Calculated properties

Task: estimate the HSE06 result for rhombohedral ordered Ga0.25Al0.75N (R3m) (P = 12 GPa).
Answer: calculated lowest direct bandgap 4.890 eV
As measured, Ga0.25Al0.75N (alloy, wurtzite, P63mc) has a band gap of 5.25 eV (film, 300 K, deep-UV photoluminescence).

Q: What does PBEsol give for monoclinic ScCuSnS3 (P2_1/m) (constrained to the YCuSnS3 lattice)?
A: The calculated lowest direct bandgap is 1.179 eV.

Q: What does r2SCAN give for rhombohedral ordered ReSTe0.75Se0.25 (R3m) (remark: doubtful: the gap is so narrow that the bands may be crossed or inverted)?
A: The calculated lowest direct bandgap is 0.663 eV.

Task: estimate the DD-PBE0 result for rhombohedral Ca2CdTeO6 (R3).
Answer: calculated lowest direct bandgap 4.703 eV
When Ca2CdTeO6 (P21/c) is measured, the band gap is 3.9 eV (powder, diffuse reflectance).

Task: estimate the r²SCAN+D3(BJ)-ATM result for monoclinic ordered Ba2ZnSb0.5As0.5Bi (Cm) (constrained to the Sr4Zn2SbAsBi2 lattice).
Answer: calculated lowest direct bandgap 0.425 eV

Q: What does r²SCANh give for MgAl2HfO6 (R3)?
A: The calculated lowest direct bandgap is 6.873 eV.

Task: estimate the r²SCAN0 result for trigonal In6P3AsSb2 (P3m1).
Answer: calculated lowest direct bandgap 0.687 eV

Q: What does HSE06 give for Pb2Hg2STe3 (R3m)?
A: The calculated lowest direct bandgap is 0.285 eV.